r2SCAN meta-GGA run on YNiIr2Al4 in R-3m finished: bare conduction-electron plasma energy Ep = 4.55 eV, smallest eigenvalue of the unscreened plasma frequency tensor = 2.94 eV, lowest plasmon energy ħω_pl = 17.73 eV, plasmonic quality factor −ε1/ε2 at 633 nm = 0.07, opaque-surface solar absorptance α_sol = 41 %, visible light transmission (VLT) through a 10 nm film = 31 %
GGA-PBEsol run on Ti₂RuFe₂IrGa₂ in P-4m2, #115 finished: net magnetic moment μ = 0.07 Bohr magnetons per atom
r2SCAN meta-GGA run on BaCoOS in Cmcm, #63, at a temperature of 600 K finished: third- to second-order force ratio F3/F2 in percent at classical thermal displacements = 29, 100 × τ_4ph⁻¹/τ_total⁻¹ for heat-carrying modes = 14, 100 × κC/(κP + κC) = 11
r2SCAN+rVV10 run on Zn3Te2Se in Cc finished: average Zn vibrational frequency ωav = 142 1/cm, average Te vibrational frequency ωav = 120 1/cm, average Se vibrational frequency ωav = 157 1/cm
r2SCAN meta-GGA run on Tl₂Sr(SeO₄)₂ in R-3m, #166 finished: G = 8.9 GPa, Young's modulus = 24.7 GPa, transverse contraction ratio = 0.39, ρ_calc = 6.11 g/cm³, bulk modulus (K) = 36.6 GPa, universal anisotropy factor AU = 2.3
r2SCANh run on Sr₂GeSe₄ in Ama2, #40, -1.5% isotropic strain within the (001) plane finished: calculated band gap = 2.66 eV; vs experimental value: unstrained Sr2GeSe4 (Ama2): band gap 2.0 eV (optical)
r2SCAN with HSE06 band edges run on Li₄WO₅ in P-1, #2, Ta replacing W finished: zero-phonon energy for electron capture at a centre of charge 0 = 3.58 eV, relaxation energy for electron capture in charge state 0 = 1.45 eV, mean phonon energy ħω for electron capture at q = 0 = 60 meV, HR factor S, lower limit (e⁻ capture, charge state 0) = 24.4, classical electron capture barrier for charge state 0 = 0.78 eV, emission peak energy for radiative electron capture in charge state 0 = 2.12 eV
BEEF-vdW run on In4S2SeTe3 in Imm2 finished: electronic DOS in a window of about ±0.2 eV centered on the Fermi energy = 0.387 states/eV per atom
HSE06 hybrid DFT run on Cd₄S₃Se in I4/mmm, #139, +2% strain along [100], no Poisson relaxation finished: calculated direct gap Eg,dir = 1.608 eV, strain energy = 3.060 meV per atom, axial stress under uniaxial loading (tensile positive) = 2.244 GPa
r2SCAN with hybrid band edges run on amorphous Hf₀.₅Zr₀.₅O₁.₂₂N₀.₅₂/GaN heterojunction (remark: a learned potential made the glass) finished: valence band discontinuity (barrier for holes from the semiconductor into the insulator) = 0.354 eV
r2SCAN meta-GGA run on Bi₂Ti₂O₇ (bismuth pyrotitanate) in C2/m, #12 finished: max. polar LO freq. = 871 1/cm
PBEsol+D3(BJ) run on Al₃B₂As₄Sb in Cm, #8 finished: calculated band gap = 0.74 eV
r2SCAN meta-GGA run on Hf₂TiC₃ in P-3m1, #164, neutral vacant Hf site (site 2 of 2), periodic cell with 48 atoms (remark: doubtful: the cell's symmetry or starting geometry may have kept it from a lower structure) finished: average outward breathing displacement of the defect's nearest neighbours = 0.082 Å, maximum host-atom displacement = 0.085 Å
r2SCAN meta-GGA run on Zr2Pt2Bi in P4/mbm finished: optical reflectivity R at 450 nm = 54 %, optical reflectivity R at 550 nm = 59 %, optical reflectivity R at 633 nm = 60 %, optical reflectivity R at 650 nm = 60 %
r2SCAN meta-GGA run on Cs3Rb2KF6 in C2/m finished: effective mass of holes in the [10−1] direction = 3.1 m_e, hole effective mass along b = 7.2 m_e, effective mass of holes in the [101] direction = 8.2 m_e
r2SCAN meta-GGA run on Li2Ca2Cu3Zn12 in R-3m, (02-21) surface finished: surface energy = 1.14 J/m^2
EAM (force field) run on α-Ti in P63/mmc, -2.4% biaxial strain in the (10-10) plane finished: frequency of the lowest Γ-point optical mode (negative values denote imaginary frequencies) = 136.2 1/cm
r2SCAN meta-GGA run on WMo₃(20-1) surface in C2/m, #12, top layer Mo, then Mo, W, Mo, Mo, Mo, Mo, W and W finished: surface energy = 3.73 J/m^2
r2SCAN meta-GGA run on V₁₄MoRh in P4/mmm, #123 finished: plasma energy ħω_p = 5.87 eV, rms electron group velocity at EF = 3.71 ×10⁵ m/s, product of electrical resistivity ρ and carrier mean free path λ = 5.65 ×10⁻¹⁶ Ω m², lowest plasma frequency ωp = 5.85 eV, maximum plasma energy ħω_p = 5.90 eV, ρ × λ (best axis) = 5.61 ×10⁻¹⁶ Ω m²
r2SCAN meta-GGA run on Pr12Ni5Tl in Immm finished: ρ_calc = 7.23 g/cm³, energy above the convex hull of competing phases = -1 meV per atom, DOS at EF = 0.84 per eV per atom
r2SCAN meta-GGA run on Hf5ZrN4 in Pmmm, (011) surface finished: vacuum work function = 3.52 eV
HSE06 hybrid DFT run on monoclinic zirconium dioxide, N–F defect pair (N_{O}–Fᵢ) (remark: N_O–F_i(+6) can rearrange into a lower defect; the host may rearrange around N_O–F_i(+6); N_O–F_i(+6) may not be converged; N_O–F_i can rearrange into a lower defect; shallow levels aren't counted) finished: maximum stable defect charge q = 6 e
r2SCAN meta-GGA run on YCoIr in Imma finished: L* = 80, CIE a* = 1, yellowness (b*) = 0.00, C* = 1
r2SCAN meta-GGA run on Ti₂Ta₄Ga₃C₃ in C2/c, #15 finished: Bader volume averaged over Ti sites = 9.4 Å³, Bader volume averaged over Ta sites = 13.9 Å³, Bader volume averaged over Ga sites = 19.4 Å³, Bader volume averaged over C sites = 11.5 Å³